rhombohedral In2 S1 Se1 (No. 166) (temperature: 300) was studied in PET-OMAD, anharmonic (SCPH), at 300 K (on a structure that the potential relaxed and DFT didn't), where its volume at 300 K from SCPH with a machine-learned potential equals 23.69 Å3/atom and its S_vib (300 K, SCPH, MLIP) equals 175.6 J/(mol K).
Within PET-OMat, anharmonic (SCPH), at 300 K, on a structure that the potential relaxed and DFT didn't, cubic K2 O6 Se1 Sn1 (No. 225) (temperature: 300) is found to have a volume at 300 K from SCPH with a machine-learned potential of 12.84 Å3/atom and a S_vib (300 K, SCPH, MLIP) of 245 J/(mol K).
AgPrBr4 (P-6) (temperature: 300) was studied in PET-OMat, anharmonic (SCPH), at 300 K, on a structure that the potential relaxed and DFT didn't, where its volume at 300 K from SCPH with a machine-learned potential equals 28.76 Å3/atom and its S_vib (300 K, SCPH, MLIP) equals 294.0 J/(mol K).
tetragonal Cd1 Sn1 Te4 Tl2 (No. 121) (temperature: 300) was studied in PET-OMAD, anharmonic (SCPH), at 300 K (on a structure that the potential relaxed and DFT didn't), where its volume at 300 K from SCPH with a machine-learned potential equals 31.92 Å3/atom and its S_vib (300 K, SCPH, MLIP) equals 431.2 J/(mol K). Measurements on it find a volume of 32.02 Å³/atom (175 K, diffraction).
orthorhombic Cs1 I1 (No. 63) (temperature: 300) was studied in PET-OMAD, anharmonic (SCPH), at 300 K (on a structure that the potential relaxed and DFT didn't), where its volume at 300 K from SCPH with a machine-learned potential equals 52.29 Å3/atom and its S_vib (300 K, SCPH, MLIP) equals 127.2 J/(mol K). When Cs1 I1 (Pm-3m) is measured, the volume is 47.62 Å³/atom (diffraction) and the standard entropy is 123.05 J/(mol K) (298.15 K).
rhombohedral Ca1 Cl6 Cu2 Hg1 (No. 148) (temperature: 300) was studied in PET-OMAD, anharmonic (SCPH), at 300 K (on a structure that the potential relaxed and DFT didn't), where its volume at 300 K from SCPH with a machine-learned potential equals 23.81 Å3/atom and its S_vib (300 K, SCPH, MLIP) equals 415 J/(mol K).
Within PET-MAD, anharmonic (SCPH), at 300 K (on a structure that the potential relaxed and DFT didn't), cubic Cs1 F1 (No. 225) (temperature: 300) is found to have a volume at 300 K from SCPH with a machine-learned potential of 28.05 Å3/atom and a S_vib (300 K, SCPH, MLIP) of 91.2 J/(mol K). In the lab, Cs1 F1 (Fm-3m) shows a volume of 27.11 Å³/atom (diffraction) and a standard entropy of 92.8 J/(mol K) (298.15 K, evaluated compilation).
Within PET-OMat, anharmonic (SCPH), at 300 K, on a structure that the potential relaxed and DFT didn't, PbFCl-type ZrOS (temperature: 300) is found to have a volume at 300 K from SCPH with a machine-learned potential of 14.08 Å3/atom and a S_vib (300 K, SCPH, MLIP) of 62.4 J/(mol K). Experiment gives ZrOS (P213) a volume of 15.40 Å³/atom (diffraction).
Within PET-MAD, anharmonic (SCPH), at 300 K, on a structure that the potential relaxed and DFT didn't, rhombohedral Ca3 O1 Sn1 (No. 166) (temperature: 300) is found to have a volume at 300 K from SCPH with a machine-learned potential of 23.16 Å3/atom and a S_vib (300 K, SCPH, MLIP) of 151.0 J/(mol K). Experiment gives Ca3 O1 Sn1 (Pm-3m) a volume of 22.59 Å³/atom (diffraction).
tetragonal Ag1 Cs1 I2 (No. 119) (temperature: 300) was studied in PET-MAD, anharmonic (SCPH), at 300 K (on a structure that the potential relaxed and DFT didn't), where its volume at 300 K from SCPH with a machine-learned potential equals 42.61 Å3/atom and its S_vib (300 K, SCPH, MLIP) equals 232.4 J/(mol K).
rhombohedral B2 Ca1 Hf1 O6 (No. 148) (temperature: 300) was studied in PET-OMAD, anharmonic (SCPH), at 300 K (on a structure that the potential relaxed and DFT didn't), where its volume at 300 K from SCPH with a machine-learned potential equals 11.21 Å3/atom and its S_vib (300 K, SCPH, MLIP) equals 164 J/(mol K).
Within PET-OMAD, anharmonic (SCPH), at 300 K (on a structure that the potential relaxed and DFT didn't), orthorhombic Cl1 I1 Pb1 (No. 62) (temperature: 300) is found to have a volume at 300 K from SCPH with a machine-learned potential of 30.13 Å3/atom and a S_vib (300 K, SCPH, MLIP) of 153.0 J/(mol K).
trigonal Al1 Sb1 Sr1 Te1 (No. 156) (temperature: 300) was studied in PET-OMAD, anharmonic (SCPH), at 300 K, on a structure that the potential relaxed and DFT didn't, where its volume at 300 K from SCPH with a machine-learned potential equals 33.03 Å3/atom and its S_vib (300 K, SCPH, MLIP) equals 165.6 J/(mol K).
orthorhombic Cu1 Na1 Se1 (No. 63) (temperature: 300) was studied in PET-MAD, anharmonic (SCPH), at 300 K, on a structure that the potential relaxed and DFT didn't, where its volume at 300 K from SCPH with a machine-learned potential equals 22.44 Å3/atom and its S_vib (300 K, SCPH, MLIP) equals 124.5 J/(mol K). Measurements on Cu1 Na1 Se1 (P4/nmm) find a volume of 19.11 Å³/atom (diffraction).